Q: What does r2SCAN meta-GGA give for ordered LaGe0.25Si0.75 in Pmm2?
A: The mean atomic volume is 26.2 Å³ per atom.

Q: What does r2SCAN meta-GGA give for SrLa2Al2TiO9 in P6_3/mmc?
A: The mean atomic volume is 11.4 Å³ per atom.

Q: What does HSE06 hybrid DFT give for BaZrCu in P4/nmm?
A: The mean atomic volume is 28.3 Å³ per atom.

Task: estimate the r2SCAN+U result for LiLa4NiO8 in Cmmm.
Answer: mean atomic volume 13.0 Å³ per atom

Task: estimate the DFT-LDA result for AlBiO3 in C2/m (biaxially strained by +1% in the (001) plane).
Answer: mean atomic volume 11.9 Å³ per atom

Task: estimate the r2SCAN meta-GGA result for Y2Pd4AuGe3 in P-4m2.
Answer: mean atomic volume 18.6 Å³ per atom

In experiments on Pb (P63/mmc), the volume is 29.31 Å³/atom (diffraction).
Q: What does PET-OMAD-S (machine-learned potential) give for hcp Pb (relaxed from C2/m)?
A: The mean atomic volume is 30.0 Å³ per atom.

Q: What does PET-OMAD-S (machine-learned potential) give for ScCuHfS4 in Imma?
A: The mean atomic volume is 19.3 Å³ per atom.